r2SCAN run on Ca7Tl3N2 (space group Cmmm) finished: energy above hull = 7 meV/atom, cohesive energy = 3.29 eV/atom, states at Fermi level = 0.42 per eV per atom, unenhanced Sommerfeld coefficient = 11.9 mJ/(mol K²), density = 5.21 g/cm³, formation energy with spin-orbit coupling = -0.792 eV/atom
r2SCAN run on Ca2ZrNbN4 (space group P2/m) finished: energy above hull = 15 meV/atom, cohesive energy = 6.00 eV/atom, states at Fermi level = 0.22 per eV per atom, unenhanced Sommerfeld coefficient = 4.16 mJ/(mol K²), density = 5.26 g/cm³
r2SCAN run on Bi2FeO6 (space group P42/mnm) finished: energy above hull = 78 meV/atom, cohesive energy = 4.05 eV/atom, states at Fermi level = 0.23 per eV per atom, unenhanced Sommerfeld coefficient = 4.95 mJ/(mol K²), density = 8.06 g/cm³, formation energy with spin-orbit coupling = -1.022 eV/atom
PET-OMAD-S (machine-learned potential) run on hexagonal close-packed Na finished: mean linear thermal expansion coefficient at 300 K = 50.09 10⁻⁶/K, mean Grüneisen parameter at 300 K = 1.081, heat capacity at constant pressure at 300 K = 25.72 J/(mol K), entropy at 298.15 K = 47.44 J/(mol K) [measured: Na (Im-3m): heat capacity 28.19 J/(mol K) (at STP), standard entropy 51.2 J/(mol K) (298 K); Na (bcc, Im-3m): linear thermal expansion coefficient 71 10⁻⁶/K (293 to 373 K), Grüneisen parameter 1.2]
r2SCAN run on IrGa (space group C2/m) finished: energy above hull = 0.0 meV/atom, cohesive energy = 5.42 eV/atom, states at Fermi level = 0.22 per eV per atom, unenhanced Sommerfeld coefficient = 1.04 mJ/(mol K²), density = 15.55 g/cm³, formation energy with spin-orbit coupling = -0.412 eV/atom [measured: IrGa (Pm-3m): formation enthalpy -86.6 kJ/mol, or -0.449 eV per atom (by direct synthesis calorimetry)]
r2SCAN run on Co5Ni2Rh2 (space group P-1) finished: energy above hull = 47 meV/atom, cohesive energy = 4.85 eV/atom, states at Fermi level = 0.88 per eV per atom, unenhanced Sommerfeld coefficient = 18.54 mJ/(mol K²), density = 9.83 g/cm³
r2SCAN run on LaMg4Ge2 (space group P4_2/mnm) finished: energy above hull = 34 meV/atom, cohesive energy = 3.09 eV/atom, states at Fermi level = 0.29 per eV per atom, unenhanced Sommerfeld coefficient = 4.83 mJ/(mol K²), density = 4.06 g/cm³
r2SCAN run on La5PtAu2 (space group Pbam) finished: energy above hull = 43 meV/atom, cohesive energy = 4.79 eV/atom, states at Fermi level = 1.17 per eV per atom, unenhanced Sommerfeld coefficient = 22.00 mJ/(mol K²), density = 8.94 g/cm³, formation energy with spin-orbit coupling = -0.782 eV/atom
r2SCAN run on Mg3Ag2Zn4 (space group C2/m) finished: energy above hull = 89 meV/atom, cohesive energy = 1.95 eV/atom, states at Fermi level = 0.22 per eV per atom, unenhanced Sommerfeld coefficient = 4.59 mJ/(mol K²), density = 5.91 g/cm³
PET-OMAD-S (machine-learned potential) run on AuAg (space group P-6m2) finished: lowest optical phonon at the zone centre (negative if imaginary) = 63.41 cm⁻¹, mean linear thermal expansion coefficient at 300 K = 11.72 10⁻⁶/K, thermal expansion coefficient across the c axis at 300 K = 24.21 10⁻⁶/K, thermal expansion coefficient along the c axis at 300 K = -13.25 10⁻⁶/K, mean Grüneisen parameter at 300 K = 2.039, heat capacity at constant pressure at 300 K = 49.82 J/(mol K) [measured: Au0.5Ag0.5 (alloy, Fm-3m): linear thermal expansion coefficient 16.4 10⁻⁶/K (273 to 373 K, weighing in water at several temperatures)]
r²SCAN, quasi-harmonic to first order, at constant pressure, with the electrons' part, if any run on CaSc2O4 (space group Fd-3m) finished: heat capacity at constant pressure at 300 K by r2SCAN = 137.9 J/(mol K)
r²SCAN+rVV10 run on Ba6PtN (space group P-31m) finished: energy above hull = 76 meV/atom, cohesive energy = 3.47 eV/atom, states at Fermi level = 0.59 per eV per atom, unenhanced Sommerfeld coefficient = 11.04 mJ/(mol K²), density = 4.35 g/cm³, formation energy with spin-orbit coupling = -0.413 eV/atom
PET-MAD, harmonic, at constant volume, on a structure that the potential relaxed and DFT didn't run on BaZnTi2N4 (space group P4/nmm) finished: harmonic heat capacity at 298 K by a learned potential = 155.2 J/(mol K)
PBEsol+DMFT run on ordered VPtS3Te0.5Se0.5 (space group Cm) finished: electronic heat capacity coefficient γ = 23.514 mJ/(mol K²)
r²SCAN+U run on La4NiCo3O12 (space group P-1) finished: vibrational entropy (50 K) = 26 J/(mol K), vibrational entropy (100 K) = 104 J/(mol K), vibrational entropy (200 K) = 276 J/(mol K), vibrational entropy (298 K) = 422 J/(mol K), vibrational entropy (600 K) = 732 J/(mol K), vibrational entropy (1000 K) = 976 J/(mol K)
r2SCAN run on shandite Co3Sn2S2 finished: energy above hull = 20 meV/atom, cohesive energy = 4.09 eV/atom, states at Fermi level = 0.25 per eV per atom, unenhanced Sommerfeld coefficient = 4.13 mJ/(mol K²), density = 7.36 g/cm³, formation energy with spin-orbit coupling = -0.284 eV/atom [measured: Sommerfeld coefficient 10.99 mJ/(mol K²) (at low temperatures, from the heat capacity, on a single crystal), density 7.29 g/cm³ (rhombohedral, 123 K, calculated from X-ray cell)]
PET-OMat, harmonic, at constant volume, on a structure that the potential relaxed and DFT didn't run on Sc2IrO5 (space group C2/c) finished: harmonic heat capacity at 298 K by a learned potential = 154.4 J/(mol K)
r2SCAN run on Mn5Co (space group Cmmm) finished: isochoric heat capacity (50 K) = 31.8 J/(mol K), isochoric heat capacity (100 K) = 90.0 J/(mol K), isochoric heat capacity (200 K) = 130.2 J/(mol K), isochoric heat capacity (298 K) = 140.4 J/(mol K), isochoric heat capacity (600 K) = 147.0 J/(mol K), isochoric heat capacity (1000 K) = 148.8 J/(mol K)
PBEsol+DMFT run on Be6NiZn (space group R-3m), (11-20) surface plane, 5.5 Å film finished: electronic heat capacity coefficient γ = 7.224 mJ/(mol K²)
r2SCAN run on K2PdS2 (space group Immm) finished: vibrational entropy (50 K) = 19.5 J/(mol K), vibrational entropy (100 K) = 61.0 J/(mol K), vibrational entropy (200 K) = 127.5 J/(mol K), vibrational entropy (298 K) = 172.5 J/(mol K), vibrational entropy (600 K) = 257.0 J/(mol K), vibrational entropy (1000 K) = 320.0 J/(mol K)
r2SCAN run on Pt3CuAl2 (space group P4/mmm) finished: energy above hull = 61 meV/atom, cohesive energy = 5.50 eV/atom, states at Fermi level = 0.29 per eV per atom, unenhanced Sommerfeld coefficient = 4.02 mJ/(mol K²), density = 13.89 g/cm³, formation energy with spin-orbit coupling = -0.786 eV/atom
r2SCAN run on Sc2Nb3Ge4 (space group P2_1/c) finished: energy above hull = 8 meV/atom, cohesive energy = 5.54 eV/atom, states at Fermi level = 0.43 per eV per atom, unenhanced Sommerfeld coefficient = 9.18 mJ/(mol K²), density = 6.90 g/cm³
r²SCAN+U run on SrLaNiRuO6 (space group Pc) finished: vibrational entropy (50 K) = 14 J/(mol K), vibrational entropy (100 K) = 56 J/(mol K), vibrational entropy (200 K) = 144 J/(mol K), vibrational entropy (298 K) = 217 J/(mol K), vibrational entropy (600 K) = 371 J/(mol K), vibrational entropy (1000 K) = 494 J/(mol K)
r2SCAN run on β-LaNi5H7 finished: energy above hull = 80 meV/atom, cohesive energy = 3.59 eV/atom, states at Fermi level = 0.31 per eV per atom, unenhanced Sommerfeld coefficient = 9.5 mJ/(mol K²), density = 6.88 g/cm³